Calculated properties

Within r²SCAN, antiperovskite PbSc3B is found to have a convex hull distance ΔE_hull of 0.0 meV atom⁻¹, a cohesion energy of 4.85 eV per atom, an electronic DOS g(EF) of 0.22 per eV per atom, a γ_bare of 2.60 mJ/(mol K²), a crystallographic density Dx of 5.75 g/cm^3 and a heat of formation with spin-orbit effects included of -0.630 eV per atom.

Within r²SCAN+U, quasi-harmonic to first order, at constant pressure, with the electrons' part, if any, TiAlB2O6 in C2/c, #15 is found to have a constant-pressure heat capacity Cp at 300 K calculated with r2SCAN+U of 143 J/(mol K).

Within r²SCAN, Pt4Pd3W2 in C2/m, #12 is found to have a convex hull distance ΔE_hull of 17 meV atom⁻¹, a cohesion energy of 5.90 eV per atom, an electronic DOS g(EF) of 0.40 per eV per atom, a γ_bare of 8.55 mJ/(mol K²), a crystallographic density Dx of 18.04 g/cm^3 and a heat of formation with spin-orbit effects included of -0.220 eV per atom.

Within r²SCAN, Ni5MgSc4 in P4/mmm, #123 is found to have a convex hull distance ΔE_hull of 31 meV atom⁻¹, a cohesion energy of 4.51 eV per atom, an electronic DOS g(EF) of 0.57 per eV per atom, a γ_bare of 13.3 mJ/(mol K²) and a crystallographic density Dx of 5.42 g/cm^3.

Within PET-OMAD-S (machine-learned potential), Cd2BeSTe2 in I-4m2, #119 is found to have a lowest ω_opt(Γ) (< 0 if imaginary) of 46.89 cm⁻¹, a mean linear expansion coefficient α at 300 K of 6.913 ×10⁻⁶ K⁻¹, a Grüneisen coefficient at a temperature of 300 K of 0.745, a constant-pressure heat capacity at 300 K of 138.30 J/(mol K) and a S_298.15 of 221.82 J/(mol K).

Within r²SCAN, Ag3Y in Pm-3n, #223 is found to have a convex hull distance ΔE_hull of 29 meV atom⁻¹, a cohesion energy of 3.41 eV per atom, an electronic DOS g(EF) of 0.05 per eV per atom, a γ_bare of 0.48 mJ/(mol K²) and a crystallographic density Dx of 8.56 g/cm^3.

ScSrO2 in P2_1/m, #11 was studied in PET-MAD, harmonic, at constant volume, on a structure that the potential relaxed and DFT didn't, where its MLIP harmonic CV(298 K) equals 82.0 J/(mol K).

Within r²SCAN, Sc6Ag2CO in Fm-3m is found to have a convex hull distance ΔE_hull of 10 meV atom⁻¹, a cohesion energy of 5.00 eV per atom, an electronic DOS g(EF) of 0.69 per eV per atom, a γ_bare of 16.2 mJ/(mol K²) and a crystallographic density Dx of 4.82 g/cm^3.

Ta5Ge3 in I4/mcm, #140 was studied in r²SCAN, where its Cv(50 K) equals 56.0 J/(mol K), its Cv(100 K) equals 126.4 J/(mol K), its Cv(200 K) equals 174.4 J/(mol K), its Cv(298 K) equals 187.2 J/(mol K), its Cv(600 K) equals 196.8 J/(mol K) and its Cv(1000 K) equals 198.4 J/(mol K).

MoMgN2 in P6_3/mmc, #194 (under an applied pressure of 6 GPa) was studied in PET-OMAD-S (machine-learned potential), where its S_298.15 equals 46.36 J/(mol K).

Within r²SCAN, K3(CO3)2 in Pnnm is found to have a convex hull distance ΔE_hull of 47 meV atom⁻¹, a cohesion energy of 4.89 eV per atom, an electronic DOS g(EF) of 0.78 per eV per atom, a γ_bare of 20.2 mJ/(mol K²) and a crystallographic density Dx of 2.11 g/cm^3.

Within r²SCAN, Sn2Pd6Sb in P-62m, #189 is found to have a convex hull distance ΔE_hull of 0.0 meV atom⁻¹, a cohesion energy of 4.24 eV per atom, an electronic DOS g(EF) of 0.22 per eV per atom, a γ_bare of 4.68 mJ/(mol K²), a crystallographic density Dx of 10.73 g/cm^3 and a heat of formation with spin-orbit effects included of -0.494 eV per atom.

Within r²SCAN, WTa8 in I4/mmm, #139 is found to have an entropy of lattice vibrations at 50 K of 38.7 J/(mol K), an entropy of lattice vibrations at 100 K of 131.4 J/(mol K), an entropy of lattice vibrations at 200 K of 265.5 J/(mol K), an entropy of lattice vibrations at 298 K of 351.0 J/(mol K), an entropy of lattice vibrations at 600 K of 504.9 J/(mol K) and an entropy of lattice vibrations at 1000 K of 619.2 J/(mol K).

Within PET-OMAD-S (machine-learned potential), EuGe2-type CaSi2 in P-3m1, #164 is found to have a mean linear expansion coefficient α at 300 K of 12.42 ×10⁻⁶ K⁻¹, a Grüneisen coefficient at a temperature of 300 K of 1.069, a constant-pressure heat capacity at 300 K of 67.38 J/(mol K) and a S_298.15 of 84.27 J/(mol K).

Within r²SCAN, Ga2Ni2Pr3 in Pbcm, #57 is found to have a convex hull distance ΔE_hull of 7 meV atom⁻¹, an electronic DOS g(EF) of 0.64 per eV per atom, a γ_bare of 10.57 mJ/(mol K²) and a crystallographic density Dx of 7.40 g/cm^3.

a-Hf–Si–Zr–O–N (21.8 at.% Hf, 8.6 at.% Si, 5.4 at.% Zr, 49.4 at.% O and 14.8 at.% N) was studied in r²SCAN+rVV10 (remark: a learned potential made the glass), where its phonon contribution to the entropy at 300 K equals 2.24 k_B per atom and its zero-point energy equals 76.9 meV atom⁻¹.

Within r²SCAN, IrFe3 in I4/mmm, #139 is found to have a convex hull distance ΔE_hull of 144 meV atom⁻¹, a cohesion energy of 5.30 eV per atom, an electronic DOS g(EF) of 0.69 per eV per atom, a γ_bare of 6.48 mJ/(mol K²), a crystallographic density Dx of 11.59 g/cm^3 and a heat of formation with spin-orbit effects included of -0.022 eV per atom.

Al8CoSc2 in P4/mmm, #123 was studied in PBEsol+DMFT, where its γel equals 10.03 mJ/(mol K²).

Within r²SCAN, TiZrGe in P-62m, #189 is found to have a convex hull distance ΔE_hull of 8 meV atom⁻¹, a cohesion energy of 5.57 eV per atom, an electronic DOS g(EF) of 0.55 per eV per atom, a γ_bare of 3.87 mJ/(mol K²) and a crystallographic density Dx of 6.47 g/cm^3.

amorphous 83TiO2–17ZrO2 (mol%) was studied in r²SCAN+rVV10 (remark: a learned potential made the glass), where its phonon contribution to the entropy at 300 K equals 2.06 k_B per atom and its zero-point energy equals 73.8 meV atom⁻¹.

Fe3V2S4 in Cm, #8 was studied in PBEsol+DMFT, where its γel equals 61.308 mJ/(mol K²).

Within r²SCAN, Zn2Mg15Y2 in R-3m, #166 is found to have a convex hull distance ΔE_hull of 94 meV atom⁻¹, a cohesion energy of 1.95 eV per atom, an electronic DOS g(EF) of 0.38 per eV per atom, a γ_bare of 17.1 mJ/(mol K²) and a crystallographic density Dx of 2.57 g/cm^3.

Within r²SCAN, Ga3Ni4Y2Si in P-4m2, #115 is found to have a convex hull distance ΔE_hull of 48 meV atom⁻¹, a cohesion energy of 4.65 eV per atom, an electronic DOS g(EF) of 0.51 per eV per atom, a γ_bare of 12.0 mJ/(mol K²) and a crystallographic density Dx of 6.88 g/cm^3.

InAl2P2N in Imm2 was studied in PET-OMAD-S (machine-learned potential), where its lowest ω_opt(Γ) (< 0 if imaginary) equals 117.8 cm⁻¹, its mean linear expansion coefficient α at 300 K equals 3.602 ×10⁻⁶ K⁻¹, its Grüneisen coefficient at a temperature of 300 K equals 0.566, its constant-pressure heat capacity at 300 K equals 121.08 J/(mol K) and its S_298.15 equals 131.76 J/(mol K).

Within r²SCAN, Ag3PtSr4 in Pmm2, #25 is found to have a convex hull distance ΔE_hull of 9 meV atom⁻¹, a cohesion energy of 3.13 eV per atom, an electronic DOS g(EF) of 0.49 per eV per atom, a γ_bare of 9.36 mJ/(mol K²), a crystallographic density Dx of 5.99 g/cm^3 and a heat of formation with spin-orbit effects included of -0.430 eV per atom.

SrMgGa in C2/m was studied in r²SCAN, where its convex hull distance ΔE_hull equals 35 meV atom⁻¹, its cohesion energy equals 2.46 eV per atom, its electronic DOS g(EF) equals 0.58 per eV per atom, its γ_bare equals 4.11 mJ/(mol K²) and its crystallographic density Dx equals 3.60 g/cm^3.

Ni8NbSc3 in R3m, #160 was studied in r²SCAN, where its convex hull distance ΔE_hull equals 46 meV atom⁻¹, its cohesion energy equals 5.03 eV per atom, its electronic DOS g(EF) equals 0.83 per eV per atom, its γ_bare equals 23.4 mJ/(mol K²) and its crystallographic density Dx equals 7.31 g/cm^3.

Sn3InNi2 in P-4m2, #115 was studied in PBEsol+DMFT, where its γel equals 6.726 mJ/(mol K²).

Within r²SCAN+U+rVV10, RbCu4Cl7 in Pmn21 is found to have a convex hull distance ΔE_hull of 19 meV atom⁻¹, an electronic DOS g(EF) of 0.14 per eV per atom, a γ_bare of 3.8 mJ/(mol K²) and a crystallographic density Dx of 3.55 g/cm^3.

Within r²SCAN, In3Au3Pd2 in P-62m, #189 is found to have a convex hull distance ΔE_hull of 14 meV atom⁻¹, a cohesion energy of 3.57 eV per atom, an electronic DOS g(EF) of 0.20 per eV per atom, a γ_bare of 3.84 mJ/(mol K²), a crystallographic density Dx of 12.93 g/cm^3 and a heat of formation with spin-orbit effects included of -0.361 eV per atom.

K2Sn2Se5 in C2/c was studied in r²SCAN+rVV10, where its Cv(50 K) equals 101.7 J/(mol K), its Cv(100 K) equals 170.1 J/(mol K), its Cv(200 K) equals 207.0 J/(mol K), its Cv(298 K) equals 216.0 J/(mol K), its Cv(600 K) equals 222.3 J/(mol K) and its Cv(1000 K) equals 224.1 J/(mol K).

Within r²SCAN, hexagonal OsB2 is found to have a superconducting energy gap of 0.73 meV, a relative spread of the superconducting gap of 86 %, a London length λL of 67 nm, a SC coherence length (ξ) of 70 nm, an electronic heat capacity coefficient renormalised by electron-phonon coupling of 3.6 mJ/(K² mol of formula units) and a Fermi-level density of states g(EF) summed over spin of 0.31 per eV per atom. Experimentally, OsB2 (Pmmn) has a Sommerfeld coefficient of 1.95 mJ/(mol K²) (below 10 K, by heat capacity, on a single crystal).